Within a thermal average over PBEsol's bands (fitted to HSE06's, with spin-orbit coupling), chalcopyrite-type ZnSiP2 is found to have a conductivity effective mass of holes from the HSE06 band structure of 0.503 mₑ. Within DFT (PBEsol), TaVCr4Ga2 intermetallic (No. 139) (remark: doubtful; without LO-TO splitting) is found to have an ω_max(Γ) of 323 1/cm. Within DFT (PBEsol), layered LiMoO2 (No. 166) is found to have a lowest zone-center optical phonon frequency (negative if imaginary) of 262.2 1/cm. Conduction electrons in Na2HPO4·H2O (No. 2) was studied in r2SCAN + spin-orbit coupling, where its thermopower at 300 K for a doping level of 1e+18 cm⁻³ equals -406 μV/K, its thermopower at 300 K for a doping level of 1e+19 cm⁻³ equals -215 μV/K and its thermopower at 300 K for a doping level of 1e+20 cm⁻³ equals -69 μV/K. Within HSE06 hybrid DFT, BeMnAlBO6 (No. 5) is found to have a calculated VBM–CBM gap of 3.1 eV. Ba2SnN2 (barium tin nitride) (No. 64) was studied in r2SCAN meta-GGA, where its electronic density of states at the Fermi level N(E_F) equals 0.066 per eV per atom. Within optB86b-vdW, NaBiO2 (sodium bismuth oxide) (No. 43) is found to have a crystallographic density D_x of 7.20 g cm⁻³ and a formation energy ΔE_cp relative to the most competing phases of 19 meV/atom. A (0 1 0)-oriented surface of CdBeS2 (cadmium beryllium sulfide) (No. 33) was studied in r2SCAN meta-GGA, where its surface energy γ equals 0.5 J m⁻². Within r2SCAN meta-GGA, Ba3Cu4As4 (barium copper arsenide) (No. 12) is found to have a worst-axis ρ_0λ of 444 ×10⁻¹⁶ Ω m². Within HSE06+D3, C5H5N3O (No. 2) is found to have an effective mass of electrons of 2.01 mₑ. Ti4MoCu intermetallic (No. 123) was studied in r2SCAN meta-GGA, where its ε″ (interband, 3 eV) equals 16 and its ε″ (interband, 5 eV) equals 10. Within r2SCAN+rVV10, C13H18N2O4 (No. 2) is found to have an average Bader volume of C of 7.6 Å3, an average Bader volume of H of 6.2 Å3, an average Bader volume of O of 16.2 Å3 and an average Bader volume of N of 15.2 Å3. Within PET-OMat-S (machine-learned potential), D03-ordered Fe3Al (-2.4% uniaxial strain along [111]) is found to have a volume of 12 A^3/atom. SiGeO4 (No. 1) was studied in DFT (PBEsol), where its mean high-frequency relative permittivity equals 2.495 and its directionally averaged long-wavelength refractive index equals 1.579. Within HSE06 hybrid DFT, ZrPtNi4 (F-43m) (at 5 GPa) is found to have a calculated VBM–CBM gap of 0.0 eV. Within r2SCAN meta-GGA, MnSnSb (manganese tin antimonide) (No. 69) is found to have a maximum sphere-projected spin moment of 3.76 μB. Within r2SCAN and r2SCAN+rVV10, RbBaPS4 (Pnma) is found to have a static relative permittivity of 9. YAgMo2O8 (I-4m2) was studied in r2SCAN meta-GGA, where its effective mass of electrons equals 1.10 mₑ. Within r2SCAN meta-GGA, Y2NiAu intermetallic (No. 11) is found to have a ħω_p of 3.91 eV, a √⟨v_F²⟩ of 4.63 ×10⁵ m/s, a ρ_0λ product of 16.0 ×10⁻¹⁶ Ω m², a lowest plasma frequency ω_p of 2.97 eV, an ω_p,max of 4.50 eV and a ρ × λ (best axis) of 12.4 ×10⁻¹⁶ Ω m². MoNbPd4 intermetallic (No. 47) was studied in HSE06 hybrid DFT, where its calculated VBM–CBM gap equals 0.0 eV. C15 TaV2 (Fd-3m) was studied in DFT (PBE), where its rigidity modulus μ of the isotropic aggregate equals 34.3 GPa, its polycrystalline Young's modulus E equals 97.4 GPa, its effective isotropic Poisson ratio equals 0.418, its elastic constant C11 equals 256 GPa, its elastic constant C12 equals 168 GPa and its elastic constant C13 equals 168 GPa. Measurements on it find a shear modulus of 47.8 GPa (10 K, resonant ultrasound spectroscopy) and a Poisson's ratio of 0.375 (300 K, resonant ultrasound spectroscopy). Measurements on TaV2 (alloy, Im-3m) find a Young's modulus of 143.8 GPa (295 K, resonant ultrasound spectroscopy). Ti6Ru2ZnCd3 intermetallic (No. 107) was studied in MACE-MPA-0 (machine-learned potential) (remark: doubtful: it relaxed to a cell whose proportions differ from the given one's by over 8%), where its volume equals 17 A^3/atom. CsIn2Sb2 (I4/mmm) was studied in r2SCAN+rVV10, where its calculated VBM–CBM gap equals 0.0 eV. Within r2SCAN meta-GGA, La3Rh8Pd (R-3m) is found to have a shortest Rh–Rh bond length of 2.62 angstrom, a shortest Rh–Pd bond length of 2.77 angstrom and a shortest La–Rh bond length of 3.06 angstrom.